First-principles data

LDA run on L12 zirconium trialuminide (Pm-3m, No. 221) finished: formation enthalpy = -0.50 eV/atom; vs experimental value: ZrAl3 (D023 tetragonal (tI16), I4/mmm): formation enthalpy = -206.4 kJ/mol (298 K, solution calorimetry in liquid Al)
r²SCAN run on Rh0.367Al0.633P (F-43m, No. 216), statistically disordered mixed crystal finished: formation enthalpy = -0.49 eV/atom
r²SCAN+rVV10 run on BaTa2Se4 (barium tantalum selenide) (Pmm2, No. 25) finished: formation enthalpy = -1.31 eV/atom
r²SCAN run on Eu-Au-Al compound Eu2Au6Al3 (R-3c, No. 167) finished: formation enthalpy = -0.72 eV/atom
r²SCAN run on SrZnS2 (strontium zinc sulfide) (P63mc, No. 186) finished: formation enthalpy = -1.51 eV/atom
r²SCAN+D3(BJ) run on Li3Au3H4F2 (Cm, No. 8) (remark: doubtful: it includes the strain energy of another functional's geometry) finished: formation enthalpy = -0.89 eV/atom
GGA-PBEsol run on Pb3Sn2S5 (lead tin sulfide) (C2/m, No. 12) (remark: doubtful: it relaxed to a cell whose proportions differ from the given one's by over 8%) finished: formation enthalpy = -0.51 eV/atom
HSE run on CuGaSeS (I212121, No. 24) finished: formation enthalpy = -0.68 eV/atom